First-principles data

Crystal  Symmetry  Case  experiment  Theory  Remark  Result
Au$_{6}$Ba$_{14}$N$_{3}$  P3m1  -  -  r2SCAN meta-GGA  -  occupation n_5p per Ba atom 6.0; DOS-weighted average of E − E$_{F}$ over occupied Ba 5p states -14.17 eV; occupation n_5d per Au atom 9.9; DOS-weighted average of E − E$_{F}$ over occupied Au 5d states -4.62 eV; occupation n_2p per N atom 4.7; DOS-weighted average of E − E$_{F}$ over occupied N 2p states -2.06 eV
Cu$_{2}$In$_{2}$Mg$_{3}$  R$\bar{3}$m  -  -  BEEF-vdW  -  formation energy from the elements -0.04 eV/atom
CuGa3As2Te2  P-4m2  -  -  HISS  -  calculated energy gap 1.31 eV
AgCaCuY  F$\bar{4}$3m  constrained to the CaYAuAg lattice  -  r2SCAN meta-GGA  -  DOS within ~0.2 eV of E$_{F}$ 0.712 states/eV per atom; mean magnitude of the group velocity on the Fermi surface 5.596 10⁵ m/s; direction-averaged Drude plasma frequency 5.515 eV; mean ρ$_{0}$ × λ over crystal directions 9.890 10⁻¹⁶ Ω m²
Er$_{2}$PmSe$_{6}$Tl$_{3}$  C2/m  -  -  r2SCAN+rVV10  -  electron effective mass for density of states calculations 3.5 mₑ; CB effective density of states at room temperature 1.6e+20 cm⁻³; energy of the next conduction band above the lowest one 0.03 eV; valence-band hole effective mass 0.28 mₑ; valence band DOS mass 0.30 mₑ; effective density of states in the valence band at room temperature 4.2e+18 cm⁻³
As$_{4}$Ba$_{2}$CaGa$_{2}$  C2/m  temperature: 300 K  -  r2SCAN+rVV10  -  lattice thermal conductivity κ$_{L}$ in the a direction 1.5 W/(m·K); lattice contribution to the b-axis thermal conductivity 3.0 W/(m·K); lattice part of the thermal conductivity along c 1.4 W/(m·K)
CrO$_{5}$P  P4/n  -  -  r2SCAN+U+rVV10  -  largest site-resolved magnetic moment 0.83 μ_B; spontaneous magnetization 0.15 T; energy advantage of parallel spin alignment over the best alternative arrangement 1 meV per magnetic atom
ordered ZnSe$_{0.25}$S$_{0.75}$  R3m  S vacancy (VS), on the 3a site, fractional coordinates 0, 0, 0.56  -  HSE06 hybrid DFT  further charges may be stable  charge-state transition level (2+/0) referenced to the VBM 1.25 eV; charge-state transition level (2+/0) under the CBM 1.47 eV; charge-state transition level (0/2-) referenced to the VBM 2.50 eV; charge-state transition level (0/2-) under the CBM 0.22 eV
K0.5Ag0.5NbO3/Sr0.5Pb0.5Ti0.25Ge0.75O3 on SrTiO3(001)  -  -  -  a dielectric-dependent hybrid + spin-orbit coupling  this method failed a lab check: barrier for electrons  barrier height for electrons going from K$_{0.5}$Ag$_{0.5}$NbO$_{3}$ to Sr$_{0.5}$Pb$_{0.5}$Ti$_{0.25}$Ge$_{0.75}$O$_{3}$ 0.950 eV
MgMnScS4  C2/c  -  -  r2SCAN meta-GGA  -  maximum spin moment within an atomic sphere 3.69 μ_B; splitting between spin-up and spin-down bands averaged over the top 1 eV of filled states 0.036 eV; avg. spin splitting (CBM to CBM + 1 eV) 0.052 eV; altermagnetic stabilisation energy, min E$_{other}$ − min E$_{AM}$ 5.7 meV per magnetic atom
silver aluminum selenide  P4$_{2}$/m  -  AgAlSe2 (I-42d): volume = 23.83 Å³/atom (diffraction)  DFT-LDA  -  average volume per atom 26.1 Å³ per atom
As$_{3}$ClO$_{12}$Sr$_{5}$ apatite  -  -  -  HSE06 hybrid DFT  -  calculated smallest valence-to-conduction band separation at the same k-point 6.05 eV; calculated electronic band gap E$_{g}$ with SOC included 5.96 eV
Au$_{4}$Hf  I4/m  ε_[001] = +1%, uniaxial  -  PET-OMat-S (machine-learned potential)  without LO-TO splitting  highest-frequency Γ mode without LO–TO splitting 130 cm-1
Hf$_{6}$OSn$_{2}$(100)  Fm$\bar{3}$m  -  -  r2SCAN meta-GGA  -  E$_{surf}$ 1.44 J/m²
calcium ferrite  Pnma  -  -  a learned potential, on slabs that it relaxed and DFT didn't  -  mean surface energy γ of the equilibrium morphology (slabs relaxed by ML force field, not by DFT) 1.47 J/m²; percentage area of the dominant form in the equilibrium habit, from slabs optimised with a machine-learned interatomic potential and not DFT 35 %; equilibrium crystal shape (ECS) flatness (slabs relaxed by ML potential, not DFT) 1.14; Wulff shape elongation (MLIP-relaxed slabs, no DFT relaxation) 1.01; Wulff particle sphericity Ψ (surface slabs relaxed by a machine-learning force field, not DFT) 0.95
AgAlZr  P6$_{3}$/mmc  -  -  PET-MAD-S 1.6 (machine-learned potential)  -  elastic stiffness c44 50.72 GPa; ν (Hill average) 0.302; polycrystalline longitudinal sound velocity 4.974 km s⁻¹; polycrystalline transverse sound velocity 2.647 km s⁻¹; elastic Debye temperature θ$_{D}$ 332.5 K